First-principles data

| formula | symmetry | case | functional | remark | result | experiment |
|---|---|---|---|---|---|---|
| Zr2Pt9Al | #123 | - | r²SCAN | - | elastic stiffness C11 335 GPa; elastic stiffness C12 196 GPa; elastic stiffness C13 196 GPa; elastic stiffness C33 335 GPa; elastic stiffness C44 126 GPa; elastic stiffness C66 124 GPa | - |
| chalcopyrite copper gallium sulfide | - | - | r²SCAN | - | m_h (∥ ab) 1.1 m_0; c-axis hole mass m_h,c 0.71 m_0 | hole mass 0.69 m_e (chalcopyrite), hole mass 0.69 m_e (single crystal, Hall-effect analysis) |
| Pnma Sr2Ge(001) on Cmcm DyCl3(010) | - | - | r2SCAN+rVV10 | - | work of separation per unit area 0.461 J m⁻²; smallest cross-interface atomic separation 2.95 Å; interface dipole barrier -1.34 eV | - |
| Hf6C2N5 | #164 | - | r²SCAN | - | formation energy per atom -1.46 eV atom⁻¹ | - |
| aluminum thiophosphate (AlPS4) | #82 | - | r²SCAN | - | bulk elastic modulus 27 GPa | - |
| LiAu2SbS4 | #82 | - | PET-OMat-S (machine-learned potential) | without LO-TO splitting | top zone-centre optical mode 334 cm-1 | - |
| Co3ZnGa2 | #123 | - | r²SCAN | - | magnetic moment per atom 0.00 μB/atom | - |
| 2H delafossite silver indium oxide | - | - | r²SCAN | - | energy above hull (E_hull) 0.0 meV per atom; atomisation energy per atom 3.98 eV atom⁻¹; mass density 7.17 g/cm3 | - |
| Zr8W | #139 | +0.5% (001) biaxial strain | r²SCAN | - | relative change in the (001) interplanar spacing -0.608 % | - |
| Ce2HfZrN4 | #10 | - | r²SCAN | - | magnetic moment per atom 0.00 μB/atom | - |
| Ag2ZnSiTe4 | I-42m | (102) surface | r2SCAN+rVV10 | about 0.6 eV less on a face of like energy | surface semilocal EA 4.33 eV; surface ionization potential (semilocal DFT) 4.96 eV | - |
| Ba5Sb2O2 | #12 | - | r2SCAN+rVV10 | - | Sb-site V_zz 1.99 ×10²¹ V/m²; η_Q(Sb) 0.29; magnitude of the Sb quadrupole coupling constant 26.1 MHz; highest zero-field quadrupole resonance frequency of the Sb nuclei 7.71 MHz; O-site V_zz 0.83 ×10²¹ V/m²; η_Q(O) 0.62 | - |
| LaSi on top of AlGaAs2(110) | - | - | r2SCAN with HSE06 band edges | this method failed a lab check: a barrier's change between two contacts on one III–V crystal; this method failed a lab check: a barrier's change between two nitrides or other such compounds on Si or Ge | n-SBH 0.96 eV; p-SBH 0.78 eV | - |
| Mn2V3Sb(PO4)6 | #1 | - | r2SCAN+U | - | magnetic moment per atom 0.06 μB/atom | - |
| Ba2BiInS5 | #36 | - | r2SCAN with spin–orbit coupling | - | intrinsic Seebeck coefficient at 900 K -178 uV/K | - |
| R-3m LaCuO2(01-12)/Pmn2_1 Cu2CdGeS4(010) | - | - | r2SCAN+rVV10 | - | work of separation per unit area 0.71 J m⁻²; smallest cross-interface atomic separation 2.03 Å; interface dipole barrier -1.44 eV | - |
| NiRhF6 | #148 | - | sX-LDA | - | calculated energy gap 2.75 eV | - |
| I4/mmm Sr2ZnN2(001) on P-3m1 Sm2O2S(01-11) | - | - | r2SCAN+rVV10 with HSE06 band edges | 4f levels left out | valence band lineup (Sr2ZnN2 measured from Sm2O2S) 1.76 eV; conduction band lineup (Sr2ZnN2 measured from Sm2O2S) -0.554 eV | - |
| ZrOTe | #129 | - | HSE06 with spin–orbit coupling | - | σ_aa/τ at zero doping and T = 600 K 0.00057 ×10¹⁸ per Ω m s; σ_aa/τ at zero doping and T = 900 K 0.033 ×10¹⁸ per Ω m s; relaxation-time-normalized electrical conductivity of the undoped crystal parallel to the c axis at 600 K 0.00016 ×10¹⁸ per Ω m s; relaxation-time-normalized electrical conductivity of the undoped crystal parallel to the c axis at 900 K 0.0091 ×10¹⁸ per Ω m s | - |
| La2RhGe3 | #25 | - | r²SCAN | - | g(E_F) 0.39 per eV per atom | - |
| calcium carbonate (CaCO3) | #150 | - | r²SCAN | - | bulk modulus divided by modulus of rigidity 3.01; longitudinal elastic wave velocity (v_l) 6.66 km/s; sound velocity v_T (shear mode) 3.20 km/s; average sound velocity 3.59 km/s; Debye temperature (Θ_D) 463 K; glass limit of κ_lat 1.4 W/(m K) | CaCO3 (calcite, R-3c): longitudinal speed of sound 6.609 km/s (298 K, Hill average from measured single-crystal stiffnesses, ultrasonic pulse), transverse speed of sound 3.27 km/s (isotropic polycrystalline average), Debye temperature 494.8 K (single crystal, 298 K, from elastic constants, Hill average from single-crystal elastic constants, ultrasonic pulse) |
| P6_3/mmc MoTe2(0001)/I4/mmm Ba2ZrO4(001) | - | - | r2SCAN+rVV10 | - | work of separation per unit area 0.400 J m⁻²; smallest cross-interface atomic separation 3.62 Å; interface dipole barrier 0.702 eV | - |
| PrTeCl | #129 | - | r2SCAN+rVV10 | 4f levels left out | energy above hull (E_hull) 0.0 meV per atom; mass density 6.09 g/cm3; heat of formation with spin-orbit effects included -2.223 eV atom⁻¹ | - |
| silver copper sulfide (AgCuS) | #63 | - | r²SCAN | - | maximum phonon wavenumber 362 cm-1; highest zone-center longitudinal optical phonon frequency 311 cm-1; average phonon wavenumber 153 cm-1; Debye temperature from the first moment of the phonon density of states 293 K; largest phonon band gap 66 cm-1; zero-point vibrational energy 28.4 meV per atom | - |
| SrTiSi3O9 | #188 | - | r²SCAN | - | r.m.s. amplitude of thermal vibration of Sr along the c-axis at T = 298 K 0.127 Å; rms thermal displacement of Sr atoms normal to the c axis at 298 K 0.101 Å; r.m.s. amplitude of thermal vibration of Ti along the c-axis at T = 298 K 0.062 Å; rms thermal displacement of Ti atoms normal to the c axis at 298 K 0.071 Å; r.m.s. amplitude of thermal vibration of Si along the c-axis at T = 298 K 0.069 Å; rms thermal displacement of Si atoms normal to the c axis at 298 K 0.064 Å | - |
| GaHfSbO6 | #102 | - | r2SCAN shifted to the HSE06 gap | - | ordinary index n_o at 589 nm (E ⊥ c) 1.96; index of refraction along c at a wavelength of 589 nm 2.06 | - |
| Cs2Sb4O11 | C2/m | - | r²SCAN | - | number of electrons in occupied 2p states per O atom 5.1; normalized first moment of the occupied O 2p projected density of states about the VBM -1.97 eV | - |
| ZrMnAs | P-62m | - | r2SCAN with spin–orbit coupling | - | m_orb(Zr) for M ∥ a -0.002 μ_B; local orbital moment on Zr for spin quantisation along the c axis -0.004 μ_B | - |
| Li4CrFe3O8 | #10 | - | r²SCAN | - | highest spin magnetic moment among all atomic sites 4.109 μ_B | - |
| NiPt3Se8 | #166 | - | r2SCAN+rVV10 | - | minimum Ni–Se interatomic distance 2.41 Å; minimum Pt–Se interatomic distance 2.50 Å | - |
| film of Sc0.9Si0.1O1.55 on 4H-SiC | - | - | r2SCAN with hybrid band edges | a learned potential made the glass | hole barrier height 2.059 eV | - |
| LiI2 | #2 | - | AM05 | - | calculated energy gap 1.56 eV | - |